Calculated properties

At the HISS level, a neutral Cd-on-Pb antisite (Cd_{Pb}) (site 2 of 4) in monoclinic Pb₄Cd₂SnTe₇ in Cm (42-atom cell) shows a computed largest energy gap near the Fermi level of 0.463 eV and a computed E_LUMO − E_HOMO of 0.463 eV.
According to PBEsol, an In-for-Pb substitution (In_{Pb}) in orthorhombic lead tetraborate (PbB₄O₇) in Pmn2₁ (1 in 4) has a computed largest energy gap near the Fermi level of 2.061 eV and a computed E_LUMO − E_HOMO of 0.095 eV.
At the DD-RSH-CAM level, a Na-for-Rb substitution (Na_{Rb}) (8-fold site) in tetragonal Rb₃MgH₅ in I4/mcm (1 in 12) shows a computed largest energy gap near the Fermi level of 5.722 eV and a computed E_LUMO − E_HOMO of 5.722 eV.
At the HISS level, a Cr-for-Ga substitution (Cr_{Ga}) in tetragonal digallium pentatelluride (Ga₂Te₅) in I4/m (1 in 8) (remark: doubtful) shows a computed largest energy gap near the Fermi level of 1.007 eV. In the lab, Ga2Te5 (I4/m) shows a smallest direct gap of 1.36 eV (film, optical absorption corrected for scattering).
According to HSE06, C substituting for O (site 3 of 3) in Ta2O5 in Pmmn (5% C) (remark: doubtful: the run may have ended in a false, metastable or unconverged electronic or spin state) has a computed largest energy gap near the Fermi level of 1.151 eV, a computed E_LUMO − E_HOMO of 1.151 eV and a largest atomic spin magnetic moment of 0.002 Bohr magnetons. When undoped Ta2O5 (phase not stated) is measured, the band gap is 4.0 eV.
According to HSE06+D3, a neutral P vacancy (V_{P}) (next to 4 B) in triclinic Al₃B₅N₅P₃ in P1 (32-atom cell) has a computed largest energy gap near the Fermi level of 1.030 eV, a computed E_LUMO − E_HOMO of 0.983 eV, a total spin moment ms of the cell of 1 Bohr magnetons and a largest atomic spin magnetic moment of 0.273 Bohr magnetons.
At the HSE06 level, S substituting for Se (next to 2 Cd and 2 Zn) in Cd2Hg2ZnSe5 in I-4m2 (10% S) shows a computed largest energy gap near the Fermi level of 0.755 eV and a computed E_LUMO − E_HOMO of 0.755 eV.
According to DSH, monoclinic Ba₂ZnO₃ in C2/c has a computed largest energy gap near the Fermi level of 5.731 eV and a computed E_LUMO − E_HOMO of 5.731 eV.
According to HSE06, a N-for-O substitution (N_{O}) (next to 1 Mg and 2 Ni) in monoclinic Mg₂Ni₃O₈ in C2/m (1 in 16) has a computed largest energy gap near the Fermi level of 2.442 eV, a computed E_LUMO − E_HOMO of 2.442 eV, a total spin moment ms of the cell of 1 Bohr magnetons and a largest atomic spin magnetic moment of 0.806 Bohr magnetons.
At the r2SCAN+rVV10 level, CsPbCl2Br in Cmmm shows a computed largest energy gap near the Fermi level of 2.275 eV and a computed E_LUMO − E_HOMO of 2.275 eV. Measurements on CsPbCl2Br (alloy, Pnma) find a band gap of 2.88 eV.
At the HSE06 level, a neutral Cd vacancy (V_{Cd}) (site 4 of 4) in tetragonal Cd₇Se₅Te₂ in I4̄m2 (28-atom cell) shows a computed largest energy gap near the Fermi level of 1.517 eV and a computed E_LUMO − E_HOMO of 1.517 eV.
According to HSE06+D3(BJ), a Br-for-S substitution (Br_{S}) (site 1 of 3) in orpiment (arsenic trisulfide) (2.78% Br) has a computed largest energy gap near the Fermi level of 1.775 eV and a computed E_LUMO − E_HOMO of 0.000 eV. In experiments on undoped As2S3 (monoclinic, P21/c), the band gap is 2.5 eV.
According to SCAN, Li substituting for In in delafossite AgInO2 in R-3m (1 in 7) has a computed largest energy gap near the Fermi level of 1.208 eV and a computed E_LUMO − E_HOMO of 0.000 eV. When undoped AgInO2 (α, delafossite, R-3m) is measured, the band gap is 1.92 eV.
According to HSE12, hexagonal lead sulfide (PbS) in P6₃/mmc has a computed largest energy gap near the Fermi level of 0.491 eV and a computed E_LUMO − E_HOMO of 0.491 eV. Experiment gives PbS (Fm-3m) a band gap of 0.41 eV (direct).
According to HSE06, Ga substituting for Cd (site 2 of 2) in Cd2ZnSe3 in P3m1 (1 in 8) has a computed largest energy gap near the Fermi level of 1.345 eV and a computed E_LUMO − E_HOMO of 0.000 eV. Measurements on undoped Cd2ZnSe3 (alloy, P63mc) find a band gap of 1.99 eV (295 K, photoluminescence).
According to HSE06, tetragonal CsAlTe₂ in I4/mcm has a computed largest energy gap near the Fermi level of 2.759 eV and a computed E_LUMO − E_HOMO of 2.759 eV.
At the CAM-B3LYP level, triclinic Si₃₅C₃₃O₂ in P1 (middle pair) (remark: doubtful: the cells may differ in a second way, such as a distortion that only some of them made, so their differences needn't come from the stated change) shows a computed largest energy gap near the Fermi level of 2.652 eV and a computed E_LUMO − E_HOMO of 2.652 eV.
At the PBEsol level, a Sb-for-Ti substitution (Sb_{Ti}) in tetragonal Cs₂Ag₂TiS₄ in P4₂/mcm (1 in 4) shows a computed largest energy gap near the Fermi level of 0.890 eV and a computed E_LUMO − E_HOMO of 0.000 eV. Experimentally, undoped Cs2Ag2TiS4 (P42/mcm) has a band gap of 2.44 eV (optical absorption).
At the PBEsol level, a Ga-for-Nb substitution (Ga_{Nb}) (3-fold site) in hexagonal perovskite Ba₅Nb₄O₁₅ (1 in 4) shows a computed largest energy gap near the Fermi level of 2.142 eV and a computed E_LUMO − E_HOMO of 0.000 eV. In the lab, undoped Ba5Nb4O15 (layered perovskite, P-3m1) shows a band gap of 3.85 eV.
According to r2SCAN+D3(BJ)-ATM, P substituting for S (site 5 of 7) in W3Mo2S7Se3 in Cm (1 in 14) has a computed largest energy gap near the Fermi level of 0.799 eV and a computed E_LUMO − E_HOMO of 0.000 eV.
According to PBE0, rhombohedral Zn₄S₃Te in R3m has a computed largest energy gap near the Fermi level of 1.769 eV and a computed E_LUMO − E_HOMO of 1.769 eV.
According to evGW0@r2SCAN, NaC4N3 in P-1 has a computed largest energy gap near the Fermi level of 7.255 eV and a computed E_LUMO − E_HOMO of 7.255 eV.
At the HSE06 level, P substituting for As in a sheet of GeAsSe (1 in 12) shows a computed largest energy gap near the Fermi level of 1.532 eV and a computed E_LUMO − E_HOMO of 1.532 eV.
According to PBEsol, a neutral As-on-Fe antisite (As_{Fe}) in monoclinic ferric arsenate (FeAsO₄) in C2 (24-atom cell) has a computed largest energy gap near the Fermi level of 1.167 eV and a computed E_LUMO − E_HOMO of 1.167 eV.
According to B1WC, a Bi-for-Se substitution (Bi_{Se}) in tetragonal Sr₂Mn₂OSe₂F₂ in I4/mmm (1 in 8) has a computed largest energy gap near the Fermi level of 1.559 eV and a computed E_LUMO − E_HOMO of 0.000 eV.
According to DD-r2SCANH, a neutral B vacancy (V_{B}) in hexagonal Mg₂ZnBN₃ in P6₃/mmc (42-atom cell) (remark: doubtful) has a computed largest energy gap near the Fermi level of 1.968 eV.
At the HSE06 level, a neutral Ag self-interstitial (Agᵢ) in rhombohedral NaAg₂SbBr₆ in R3 (30-atom cell) shows a computed largest energy gap near the Fermi level of 1.410 eV, a computed E_LUMO − E_HOMO of 0.674 eV, a total spin moment ms of the cell of 1 Bohr magnetons and a largest atomic spin magnetic moment of 0.262 Bohr magnetons.
At the PBEsol0 level, Pt substituting for Mg in MgTa2O6 in P42/mnm (1 in 4) shows a computed largest energy gap near the Fermi level of 2.925 eV and a computed E_LUMO − E_HOMO of 2.925 eV. In the lab, MgTa2O6 (P42/mnm) shows an optical gap of 4.28 eV (at an unstated temperature, from the absorption edge in transmission, on a single crystal).
According to r²SCAN, a Cd-for-In substitution (Cd_{In}) in tetragonal InAl₄P₅ in I4̄m2 (1 in 5) (remark: doubtful: the moment doesn't fit the electron count, so bands are partly filled on this k-mesh) has a computed largest energy gap near the Fermi level of 1.695 eV and a computed E_LUMO − E_HOMO of 0.000 eV.
At the HSE06 level, Bi substituting for Ge in Mg8SiGe3 in Pm-3m (1 in 6) shows a computed largest energy gap near the Fermi level of 0.224 eV and a computed E_LUMO − E_HOMO of 0.000 eV.
According to HSE06, ramsdellite-type titanium dioxide has a computed largest energy gap near the Fermi level of 4.126 eV and a computed E_LUMO − E_HOMO of 4.126 eV. When TiO2 (anatase, I41/amd) is measured, the band gap is 3.26 eV.
At the HSE06 level, V substituting for Mg (3-fold site) in Mg3BN3 in P63/mmc (1 in 24) shows a computed largest energy gap near the Fermi level of 1.425 eV, a computed E_LUMO − E_HOMO of 0.968 eV, a total spin moment ms of the cell of 3 Bohr magnetons and a largest atomic spin magnetic moment of 2.003 Bohr magnetons.